Calculated properties

r2SCAN+U gives Fe2CuBa3O9 in C2/m an EFG Vzz (Cu) of -16.8 ×10²¹ V/m², an EFG asymmetry parameter η at the Cu site of 0.00, an absolute value of the nuclear quadrupole coupling constant of copper of 89.5 MHz, a highest Cu NQR frequency of 44.7 MHz, an EFG Vzz (Fe) of -1.69 ×10²¹ V/m² and an EFG asymmetry parameter η at the Fe site of 0.03.
DFT-r2SCAN gives GdAlO3 perovskite in Pnma a cell volume per atom of 10.4 A^3/atom. In the lab, it shows a volume of 10.38 Å³/atom (295 K, diffraction).